Laboratory data

Q: What conventional cell volume has been measured for Ba2CaTl2Cu2O8 (I4/mmm, Z = 2, diffraction)?
A: 435.5 Å³, or 14.52 Å³ per atom.